crystal & symmetry & case & measured & functional & result \\
\hline
SrLaCuS$_3$ & Cmcm & - & SrLaCuS3 (alloy, Pnma): band gap = 1.86 eV (diffuse reflectance) & DFT-HSE06 & computed minimum direct energy gap 2.583 eV \\
Cd2GeSiAs4 & I-4 & - & - & DFT-HSE06 & computed minimum direct energy gap 0.924 eV \\
CuSiAsS & R3m & - & - & PBE0 & computed minimum direct energy gap 1.978 eV; median optical excitation energy 5.914 eV \\
Sr$_4$MgO$_5$ & I4/m & - & - & B1WC & computed minimum direct energy gap 4.967 eV \\
Li$_9$NTe$_3$ & Pm$\bar{3}$m & - & - & AM05 & computed minimum direct energy gap 1.881 eV \\
CdHg$_3$Zn$_4$Se$_8$ & P3m1 & - & - & GW (G0W0@r2SCAN) & computed minimum direct energy gap 0.523 eV \\
Sn$_2$ZrPbO$_6$ & P4mm & external pressure of 7.5 GPa & - & HSE12 & computed minimum direct energy gap 3.597 eV \\
BaCdOSe & P6$_3$mc & - & - & DFT-HSE06 & computed minimum direct energy gap 2.632 eV \\
Al$_3$BP$_4$ & R3m & same cell size and shape as Al$_3$BAs$_4$ & - & DFT-HSE06 & computed minimum direct energy gap 1.595 eV \\
Mg$_3$HgSe$_4$ & P$\bar{4}$3m & +0.8% equibiaxial strain in (111) & - & r2SCAN0 & computed minimum direct energy gap 3.092 eV \\
ScTaS4 & P2/m & - & - & HSE06+D3 & computed minimum direct energy gap 0.849 eV \\
Bi$_{12}$SnO$_{20}$ & I23 & [111] axis strained uniaxially by -3.6% & - & DFT-PBEsol & computed minimum direct energy gap 2.622 eV \\